{"formula": "antifluorite Li2S", "sg": "Fm-3m", "case": "at 15 GPa", "xc": "PET-OMAD-S (machine-learned potential)", "lowest q = 0 optical phonon frequency ν_opt (minus sign if imaginary) [cm-1]": 498.8, "average linear thermal expansion coefficient at room temperature [ppm/K]": 12.73, "Grüneisen parameter at room temperature": 1.373, "heat capacity at room temperature under constant pressure [J/(mol K)]": 54.87, "entropy at 298.15 K [J/(mol K)]": 42.90, "experiment": "Li2S (cubic, Fm-3m) at ambient pressure: standard entropy = 60.7 J/(mol K) (298 K)"}
{"formula": "ε-iron monosilicide (FeSi)", "sg": "No. 198", "case": "at 12 gigapascals", "xc": "GGA-PBEsol", "lowest q = 0 optical phonon frequency ν_opt (minus sign if imaginary) [cm-1]": 223.8, "average linear thermal expansion coefficient at room temperature [ppm/K]": 5.577, "Grüneisen parameter at room temperature": 1.525, "heat capacity at room temperature under constant pressure [J/(mol K)]": 40.30, "entropy at 298.15 K [J/(mol K)]": 33.96, "experiment": "FeSi (P213) at ambient pressure: linear thermal expansion coefficient = 15.7 10⁻⁶/K (polycrystal, 273 K, dilatometry), heat capacity = 11.4 cal/(mol K) (298 K), standard entropy = 44.7 J/(mol K) (298 K)"}